- ZnTi (space group Cmmm, #65): r²SCAN atomic volume 15.2 Å³/atom
- C₂₂H₁₀F₆ (space group P2₁/c, #14): r²SCAN+rVV10 electron effective mass 16.00 m_e
- VO(OH)2 (space group C2/c): r²SCAN+U+rVV10 magnitude of the H quadrupole coupling constant 0.192 MHz, frequency of the uppermost H NQR line 0.145 MHz
- ilmenite cadmium metastannate (space group R-3, #148), conduction-band electrons: r²SCAN+SOC Seebeck coefficient (1e+18 cm⁻³ doping, 600 K) -383 μV/K, Seebeck coefficient (1e+19 cm⁻³ doping, 600 K) -195 μV/K, Seebeck coefficient (1e+20 cm⁻³ doping, 600 K) -62 μV/K
- W₆VO₁₂ (space group P1, #1): r²SCAN mean free path above which phonons carry half of the heat at 300 K (Boltzmann transport, r²SCAN) 123.8 nm, proportion of heat-carrying phonon scattering due to four-phonon interactions in an r2SCAN BTE calculation at 300 K 3.1 %, fraction of bulk lattice thermal conductivity retained at a grain size of 50 nm at 300 K (r2SCAN) 33 %
- WMnMg₂O₆ (space group R3, #146): r²SCAN+U bulk modulus 148 GPa
- Sb₂SSe₂ (space group R3m, #160), ultrathin sheet, 3 ML: HSE06+D3 computed band gap 0.36 eV [lab value: Sb2SSe2 (alloy, Pnma): band gap = 1.25 eV (nanostructure, optical absorption)]
- Mo₆AgS₈ Chevrel phase: r²SCAN atomic volume 18.3 Å³/atom
- Pd8InBi2 (space group Immm): r²SCAN ρ 11.80 g cm⁻³, formation energy ΔE_cp relative to the most competing phases 25 meV per atom, E_coh per atom 3.94 eV per atom, total density of states (TDOS) at E_F 0.33 per eV per atom
- Sn₃SeTe₂ (space group I4/mmm, #139), +1% uniaxial strain parallel to [001]: GGA-PBEsol strain energy 1.169 meV per atom, σ_uniaxial (tensile > 0) 1.260 GPa
- TaInSe₂ (space group P-6m2, #187): r²SCAN electronic DOS at the Fermi energy 0.49 per eV per atom
- Co₂MnW (space group P4/mmm, #123): r²SCAN Fermi-level DOS projected onto W 5d orbitals (per eV per W atom) 1.30, Fermi-level DOS projected onto Mn 3d orbitals (per eV per Mn atom) 0.35, Fermi-level DOS projected onto Co 3d orbitals (per eV per Co atom) 0.31
- PbIrLiH₆ (space group F-43m, #216): r²SCAN energy offset between the first and second valence bands 1.48 eV
- Li2MgF4 (space group Pbam): Boltzmann equation in r²SCAN+rVV10 relative coherence contribution to the lattice thermal conductivity at 300 K (BTE, r2SCAN) 32.33 %, lattice thermal conductivity anisotropy ratio κ_max/κ_min at 300 K (BTE, r2SCAN) 1.86, lowest principal lattice thermal conductivity at 300 K from the phonon Boltzmann equation with r2SCAN force constants 2.16 W m-1 K-1, mean relative phonon linewidth at 300 K (BTE, r2SCAN) 7.18 %, direction-averaged lattice thermal conductivity κ_L at 300 K from dispersion-corrected r2SCAN 3.01 W m-1 K-1
- Ir₄BiS₈ (space group C2/m, #12): r²SCAN electronic DOS at the Fermi energy 0.035 per eV per atom
- TaCu₃TeSe₃ (space group R3m, #160): r²SCAN vib. free energy (50 K) 26 meV per atom, vib. free energy (100 K) 21 meV per atom, vib. free energy (200 K) -2 meV per atom, vib. free energy (298 K) -35 meV per atom, vib. free energy (600 K) -183 meV per atom, vib. free energy (1000 K) -438 meV per atom
- NbN on AlGaN2(000-1): r²SCAN with HSE06 band edges (remark: this method failed its lab check) Schottky barrier Φ_n 1.89 eV, Schottky barrier Φ_p 2.29 eV
- Nb₃Si (space group I-4, #82): r²SCAN atomic volume 17.0 Å³/atom [lab value: Nb3Si (Pm-3m): volume = 18.79 Å³/atom (diffraction)]
- ZnBeTe2 (space group P-4m2): r²SCAN shifted to the HSE06 gap+SOC computed excess of the optical onset over the energy gap 0.63 eV, threshold energy for direct absorption of 10 per micrometer 3.60 eV, direct optical absorption coefficient α at λ = 589 nm 0.00 per μm, photovoltaic efficiency limit of a 0.5 μm film from direct optical transitions 5.8 %
- SnTi₂Ca₂SiO₁₀ (space group C2, #5), +0.75% (010) biaxial strain: rigid-ion Morse (force field) strain energy 0.756 meV per atom, mean in-plane stress (negative in compression) 1.258 GPa
- Ba₄GeP₄ (space group P4₂/nmc, #137): r²SCAN+rVV10 distance to the convex hull 31 meV per atom, E_coh per atom 4.14 eV per atom, ρ 4.41 g cm⁻³
- PaMg₅N₅ (space group C2/m, #12): r²SCAN electron DOS mass m_de 0.25 m_e, electron effective density of states (Nc) at 300 K 3.1e+18 cm⁻³, energy separation to the next conduction band 2.60 eV, effective mass (holes) 0.87 m_e, m*_DOS,h 4.1 m_e, effective DOS N_v (T = 300 K) 2.1e+20 cm⁻³
- Ba4TiP4 (space group P-43n), (100) surface, ending in 4 Ba (out of Ba4P2) over 2 Ba, 2 P, 4 P and 3 Ti, from the bulk band edges: r²SCAN+rVV10 surface EA 1.28 eV
- MgGeAs₂(100)/monoclinic Al₂O₃(100) stack: r²SCAN+rVV10 with HSE06 band edges valence band offset (MgGeAs₂ relative to Al₂O₃) 3.48 eV, conduction band offset (MgGeAs₂ relative to Al₂O₃) -1.64 eV
- C₄H₄BrCu₃N₆ (space group P-1, #2): r²SCAN+rVV10 Bader partial charge averaged over Cu sites 0.62 e, Bader partial charge averaged over C sites 1.07 e, Bader partial charge averaged over N sites -1.00 e, Bader partial charge averaged over H sites 0.14 e, Bader partial charge averaged over Br sites -0.67 e
- Pt₂RhTi₅ (space group P-4m2, #115): r²SCAN plasma frequency 3.41 eV, RMS Fermi velocity 3.26 ×10⁵ m/s, ρ_0λ product 14.6 ×10⁻¹⁶ Ω m², smallest principal plasma frequency 2.65 eV, maximum Drude plasma frequency 3.73 eV, ρλ product along the best axis 12.1 ×10⁻¹⁶ Ω m²
- TiZrHf₂Si₄ (space group Pm, #6): r²SCAN electronic density of states near the Fermi level (within about 0.2 eV) 0.242 states/eV per atom
- La3Zn4Al4 (space group Immm): r²SCAN number of electrons in occupied 3p states per Al atom 2.6, occupied Al 3p band center relative to the Fermi level -2.22 eV
- URb₂I₂Br₄ (space group C2/m, #12): r²SCAN+U net magnetic moment μ 0.22 μB/atom
- IrLaGe (space group P2₁3, #198), (001) surface, film 12.9 angstroms in thickness: vdW-DF2 electronic density of states near the Fermi level (within about 0.2 eV) 0.557 states/eV per atom
- hafnium nitride (HfN) (space group P-62m, #189): SevenNet-0 (machine-learned potential) min. optical phonon freq. at Γ (imag. as negative) 80.24 1/cm
- TiIr₂Ge (space group Fm-3m, #225): r²SCAN maximum local magnetic moment 0.71 Bohr magnetons, saturation magnetization 0.39 T, modulus of the electron spin polarization P(E_F) 88 %, FM stabilisation energy against the most favourable competing order 39 meV per magnetic atom